First-principles data

formula & symmetry & system & measured & functional & remark & result \\
\hline
BaAg2In10 & Fmmm & - & - & DFT (r2SCAN) & - & ΔE_f -0.2 eV per atom \\
orthorhombic Fe11Si & Cmmm & - & - & DFT (PBEsol) & - & a-axis length 3.930 Å; b lattice parameter 11.81 Å; length of lattice vector c 5.576 Å; crystal density 8.246 g/cc; mean distance to the closest neighbouring atom 2.401 Å; shortest interatomic distance 2.395 Å \\
tetragonal AuCLa2Ru & P4/mmm & - & - & DFT (r2SCAN) & - & unscreened Drude plasma energy 4.65 eV; unscreened plasma energy (minimum over polarisation directions) 3.96 eV; position of the lowest plasmon resonance 8.09 eV; LSPR quality factor −ε′/ε″ (λ = 633 nm) 0.26; solar absorptance α_s (opaque) 44 %; light transmittance τ_v of a 10 nm layer 33 % \\
tetragonal AgCaF6Rh & P4_2nm & - & - & DFT (r2SCAN) & - & distance to the convex hull 38 meV/atom; energy of cohesion 4.20 eV per atom; crystal density 4.52 g/cc \\
tetragonal GeTeZr & P4/nmm & V_Ge[0], Ge-rich & - & DFT (r2SCAN) & - & defect formation energy (no ionic relaxation) 2.00 eV; change in total magnetization 0.0 μ_B \\
orthorhombic ordered V3W0.5Mo0.5 & Amm2 & - & - & DFT (LDA) & - & electronic density of states near the Fermi level (within about 0.2 eV) 1.365 states/eV per atom \\
tetragonal LaSnZr & I4/mmm & - & - & DFT (r2SCAN) & - & 5d-projected electron count per La site in the occupied bands 2.1; occupied La 5d band center relative to the Fermi level -1.46 eV; 4f-projected electron count per La site in the occupied bands 0.1; occupied La 4f band center relative to the Fermi level -1.16 eV; 4d-projected electron count per Zr site in the occupied bands 2.9; occupied Zr 4d band center relative to the Fermi level -1.46 eV \\
rhombohedral ClErH & R-3m & p-type conduction & - & r2SCAN with spin–orbit coupling & The undoped crystal's own electrons and holes change the coefficient by 10 μV/K or more up to 10²⁰ per cm³ at 300 K, up to 10²⁰ at 600 K and up to 10²¹ at 900 K, and the second set's often at heavier doping and lower temperature too. Those values, of which some even have their sign reversed, hang on the overlap, and on giving electrons and holes the same relaxation time. r2SCAN can close a real gap. In the DFT code and without spin-orbit coupling, HSE06 gives these bands no gap & 900 K Seebeck coefficient when doped to 1e+18 carriers per cubic centimeter -36 μV K⁻¹; 900 K Seebeck coefficient when doped to 1e+19 carriers per cubic centimeter -36 μV K⁻¹; 900 K Seebeck coefficient when doped to 1e+20 carriers per cubic centimeter -33 μV K⁻¹; 900 K Seebeck coefficient when doped to 1e+21 carriers per cubic centimeter 11 μV K⁻¹ \\
Cs6AuH3Br2 & C2/m & - & - & r2SCAN+rVV10 shifted to the HSE06 gap & - & refractive index n at 44° from [100] (λ = 589 nm) 1.82; refractive index n_b at 589 nm 1.84; refractive index (589 nm, 30° from c) 1.85 \\
orthorhombic GaMnS5Sn2 & Cmc2_1 & - & - & r2SCAN+rVV10 & - & volume 22 A^3/atom \\
monoclinic Ag2HgS3SeSi & Cm & - & - & hybrid DFT (HSE06) & - & theoretical band-gap energy 1.3 eV \\
hexagonal Fe3Nb2Sn & P6_3/mmc & - & - & DFT (r2SCAN) & - & C_abs/V of a small sphere in water (400–700 nm) 13 μm²/μm³; C_abs/V of a small sphere in water (700–1350 nm) 4.6 μm²/μm³ \\
tetragonal EuPSn & P4/nmm & - & - & r2SCAN+rVV10 & - & 3p-projected electron count per P site in the occupied bands 3.8; occupied P 3p band center relative to the Fermi level -2.55 eV \\
orthorhombic Sb2Sc5 & Cmcm & - & - & DFT (r2SCAN) & - & magnetic moment per atom 0.1 μB/atom \\
monoclinic zinc tungsten oxide & - & negative charge carriers (e⁻) & - & r2SCAN with spin–orbit coupling & - & 900 K Seebeck coefficient when doped to 1e+18 carriers per cubic centimeter -726 μV K⁻¹; 900 K Seebeck coefficient when doped to 1e+19 carriers per cubic centimeter -528 μV K⁻¹; 900 K Seebeck coefficient when doped to 1e+20 carriers per cubic centimeter -332 μV K⁻¹; 900 K Seebeck coefficient when doped to 1e+21 carriers per cubic centimeter -155 μV K⁻¹ \\
hexagonal Co3P4Ru3Sc & P-6m2 & - & - & DFT (r2SCAN) & metallic, and in good metals electrons carry most of the heat & B/G 2.00; v_l 7.01 km s⁻¹; S-wave velocity V_S 3.84 km s⁻¹; mean sound speed 4.28 km s⁻¹; θ_Debye 549 K; glass limit of κ_lat 1.5 W/(m·K) \\
tetragonal lithium gallium sulfide (LiGaS2) & I-42d & - & LiGaS2 (Pna21): volume = 20.01 Å³/atom (diffraction) & vdW-DF3-opt2 & - & volume 20 A^3/atom \\
rhombohedral O6ScY3 & R3 & - & - & MS1 & - & theoretical minimum vertical band gap 5.226 eV \\
triclinic F11OV3 & P1 & - & - & r2SCAN+U+rVV10 & - & 3d-projected electron count per V site in the occupied bands 2.7; centroid of the occupied V 3d PDOS (E_VBM = 0) -4.22 eV; 2p-projected electron count per O site in the occupied bands 4.5; centroid of the occupied O 2p PDOS (E_VBM = 0) -3.47 eV; 2p-projected electron count per F site in the occupied bands 5.5; centroid of the occupied F 2p PDOS (E_VBM = 0) -3.90 eV \\
Zn5TeSe4 & I-4m2 & (001) surface, ending in half a plane of Zn over Se, Zn and Te, from the bulk band edges & - & DFT (r2SCAN) & - & E_vac − E_CBM 3.8 eV \\
cubic F6Rb2Zn & Fm-3m & - & - & DFT (r2SCAN) & - & splitting between the top valence band and the next same-spin band 0.00 eV \\
Y5Ni2In & I4/mcm & - & - & DFT (r2SCAN) & - & nickel electric field gradient (V_zz) -4.00 ×10²¹ V/m²; η_Q(Ni) 0.05; Ni quadrupolar coupling constant C_Q (absolute value) 15.7 MHz; highest NQR transition frequency for Ni 7.83 MHz; indium electric field gradient (V_zz) -6.71 ×10²¹ V/m²; η_Q(In) 0.00 \\
inyoite (CaB3O3(OH)5·4H2O) & - & - & - & rev-vdW-DF2 & it relaxed far from the starting structure & ΔE_f -1.6 eV per atom \\
rhombohedral Ce3N4 & R-3m & - & - & r2SCAN shifted to the HSE06 gap & - & theoretical onset–gap separation (E_onset − E_gap) 0.22 eV; direct-transition absorption onset at α = 10 × 10⁴ cm⁻¹ 2.51 eV; absorption coefficient at 589 nm from direct transitions 0.00 per μm; ideal PCE at 0.5 μm absorber thickness (direct transitions only) 14.6 % \\